DFT results

Q: What does r2SCAN give for AlW₆Ge (#200)?
A: The ħω_p is 5.27 eV, the Fermi velocity vF (rms) is 5.98 ×10⁵ m/s and the electrical resistivity times electron MFP is 11.2 ×10⁻¹⁶ Ω m².

Task: estimate the r²SCAN+rVV10 result for a film of CaO (100) [Fm-3m] on La₂O₃ (0001) [P-3m1].
Answer: work of interfacial separation 0.95 J m⁻², shortest nearest-neighbour distance across the interface 2.35 Å and interface dipole barrier -0.72 eV

Task: estimate the PBE0 result for the indium vacancy neighboring hydrogen in an interstitial position in bixbyite In₂O₃ (#206).
Answer: binding energy for V_{In}′′′ + Hᵢ• ⇌ (V_{In}–Hᵢ)′′ (positive = bound) 2.55 eV

Task: estimate the vdW-DF3-opt1 result for R-Nb2O5 (C2/m) (+1.2% uniaxial strain along [001]).
Answer: V/N 14.1 A^3/atom
Experimentally, unstrained Nb2O5 (C2/m) has a volume of 14.64 Å³/atom (diffraction).

Q: What does DD-RSH-CAM give for the oxygen vacancy in PtLa₂BaO₅ (#127) (on the 2b lattice site at 0, 0, 0.5) (remark: further charges may be stable)?
A: The E(2+/0) - E_VBM is 2.37 eV and the E_CBM - E(2+/0) is 2.22 eV.

Task: estimate the r2SCAN result for Cs4GeO4 (P-1).
Answer: electron DOS effective mass 0.60 m₀, conduction-band effective DOS at 300 K 1.2e+19 cm⁻³, CB1–CB2 separation 1.14 eV, effective hole mass 9.4 m₀, valence-band density-of-states effective mass 8.3 m₀ and NV (300 K) 6e+20 cm⁻³

Q: What does r²SCAN+rVV10 give for the GeO(010) surface (#29) (outermost layer Ge, subsurface O)?
A: The outward relaxation of surface Ge atoms relative to the slab center is 0.02 Å.

Q: What does r2SCAN give for Al₂MgSiN₄ (#121)?
A: The closest Si–N contact distance is 1.75 Å, the closest Al–N contact distance is 1.90 Å and the closest Mg–N contact distance is 2.06 Å.

Q: What does r2SCAN give for gamma-TaNO (+1.6% biaxial (100) strain at constant perpendicular cell length) (remark: doubtful)?
A: The harmonic mean of the directional hole effective masses is 1.288 m₀.

Task: estimate the r2SCAN result for AuFeSb₄ (#10) (remark: metallic, and in good metals electrons carry most of the heat).
Answer: K/G 1.95, longitudinal elastic wave velocity (vl) 3.85 km/s, shear wave velocity 2.12 km/s, average sound velocity 2.36 km/s, ΘD 245 K and minimum lattice thermal conductivity κ_min 0.54 W m⁻¹ K⁻¹

Q: What does r2SCAN give for a random alloy of Nb1.167V3.833Se4 (I4/m)?
A: The alloy mixing energy E_mix is 51.7 meV atom⁻¹, the regular-solution interaction parameter is 0.520 eV per shared site, the mass density is 6.14 g/cm3 and the unit-cell volume increase over the Vegard value is 0.4 %.

Q: What does r2SCAN give for YGaAl2N4 (Pmm2) (on the lattice of ScGaAl2N4)?
A: The average nearest-neighbour interatomic distance is 1.922 Å and the ⟨d⟩ from the Y site to its 4 NNs is 2.177 Å.

Q: What does r²SCAN shifted to the HSE06 gap give for Ag2Zr(BO3)2 (C2/m)?
A: The long-wavelength index of refraction is 1.93, the electronic contribution to the dielectric constant is 3.73, the index of refraction at 589 nm is 1.97, the long-wavelength Δn is 0.108, the 589 nm birefringence is 0.119 and the reciprocal dispersive power is 33.

Q: What does r²SCAN+rVV10 give for AuK₂AsS₄ (#11)?
A: The heat of formation is -0.75 eV atom⁻¹.

Task: estimate the r2SCAN result for Gd3Rh2Ag (P4/mmm).
Answer: reflectivity at 450 nm 42 %, reflectivity at 550 nm 45 %, reflectivity at 633 nm 51 % and reflectivity at 650 nm 52 %

Task: estimate the r²SCAN+rVV10 result for Se₀.₅₉As₀.₂₈Ge₀.₀₈S₀.₀₅ glass (remark: a learned potential made the glass).
Answer: ρ 4.24 g/cm3

Task: estimate the r²SCAN with HSE06 band edges result for the magnesium vacancy in MgNa₄TeO₆ (#5).
Answer: unpaired-spin count for q = -1 1 and unpaired-spin count for q = -2 0.00

Q: What does r²SCAN+rVV10 give for VCe₃Rb₄S₈ (#166)?
A: The site-resolved magnetic moment (Ce) is 0.76 Bohr magnetons and the site-resolved magnetic moment (V) is 2.44 Bohr magnetons.

Q: What does r2SCAN give for Au₆Y₅La (#65)?
A: The ħω_p is 4.41 eV, the Fermi velocity vF (rms) is 5.65 ×10⁵ m/s, the electrical resistivity times electron MFP is 15.0 ×10⁻¹⁶ Ω m², the ωp,min is 4.35 eV, the maximum plasma frequency is 4.53 eV and the best-axis ρλ is 14.3 ×10⁻¹⁶ Ω m².

Q: What does rev-vdW-DF2 give for Pd3Cd (P63/mmc)?
A: The density of electronic states g(E) within roughly 0.4 eV on either side of the Fermi level is 0.879 states/eV per atom.

Task: estimate the r2SCAN result for RhCa₂Rb₃O₆ (#12).
Answer: E_hull 35 meV atom⁻¹, E_coh 4.27 eV atom⁻¹ and mass density 4.73 g/cm3

Task: estimate the r²SCAN+D3(BJ)-ATM result for a substitutional rhenium impurity at the zinc site in chalcopyrite SnZnP₂ (#122) (1 out of 8) (remark: doubtful: the moment doesn't fit the electron count, so bands are partly filled on this k-mesh).
Answer: total spin moment ms of the cell 0.852 Bohr magnetons and largest single-site spin moment (m_max) 0.202 Bohr magnetons

Q: What does r²SCAN+rVV10 with HSE06 band edges give for a substitutional aluminum impurity at the magnesium site in Mg₂TeSe (#156) (Wyckoff 1b, x = 1/3, y = 2/3, z = 0.46, at the chemical potential limit most favourable to the defect)?
A: The E_f(q = +1, EF = E_VBM) is -1.56 eV, the E_f(q = 0, EF = E_VBM) is 1.04 eV and the E_f(q = -1, EF = E_VBM) is 4.00 eV.

Q: What does SevenNet-0 (machine-learned potential) give for Pd₇Co (#225)?
A: The heat of formation is 0.02 eV atom⁻¹.

Task: estimate the r2SCAN result for Zn₂Ir₄Sr₃ (#12).
Answer: ħω_p 2.34 eV, Fermi velocity vF (rms) 2.65 ×10⁵ m/s, electrical resistivity times electron MFP 28.6 ×10⁻¹⁶ Ω m², ωp,min 1.69 eV, maximum plasma frequency 2.68 eV and best-axis ρλ 20.7 ×10⁻¹⁶ Ω m²

Task: estimate the r2SCAN result for HgCd₃Sb₄As₄ (#160) (+1.5% biaxial strain parallel to (0001)).
Answer: softest optical mode frequency at q = 0 (negative if unstable) 34.83 1/cm

Q: What does r2SCAN give for Mg₁₄SiSb (#187) (remark: metallic, and in good metals electrons carry most of the heat)?
A: The K/G is 2.27, the longitudinal elastic wave velocity (vl) is 5.49 km/s, the shear wave velocity is 2.89 km/s, the average sound velocity is 3.24 km/s, the ΘD is 345 K and the minimum lattice thermal conductivity κ_min is 0.80 W m⁻¹ K⁻¹.

Q: What does PBEsol give for BiSb₃Nb₄O₁₆ (#1) (remark: doubtful: the cell isn't fully relaxed)?
A: The polycrystalline longitudinal elastic wave velocity vl is 4.405 km/s, the aggregate shear-wave velocity VS is 2.388 km/s and the elastic Debye temperature θD is 332.9 K.

Q: What does r²SCAN with HSE06 band edges give for a substitutional carbon impurity at the arsenic site in Ga₂CuAsS₂ (#119) (optimal growth conditions for forming the defect)?
A: The E_f(q = 0, EF = E_VBM) is 1.66 eV and the E_f(q = -1, EF = E_VBM) is 1.74 eV.

Task: estimate the r²SCAN+U shifted to the HSE06 gap result for MgMn₃P₄O₁₄ (#14).
Answer: long-wavelength index of refraction 1.69, electronic contribution to the dielectric constant 2.85, index of refraction at 589 nm 1.70, long-wavelength Δn 0.004, 589 nm birefringence 0.005 and reciprocal dispersive power 66

Q: What does r2SCAN give for Zn₂Au₄AgSi (#166)?
A: The Vzz(Si) is -1.57 ×10²¹ V/m² and the EFG asymmetry (Si) is 0.00.

Task: estimate the r2SCAN result for Al₃BaK₂Si₃ (#193).
Answer: net magnetic moment μ 0.00 μ_B/atom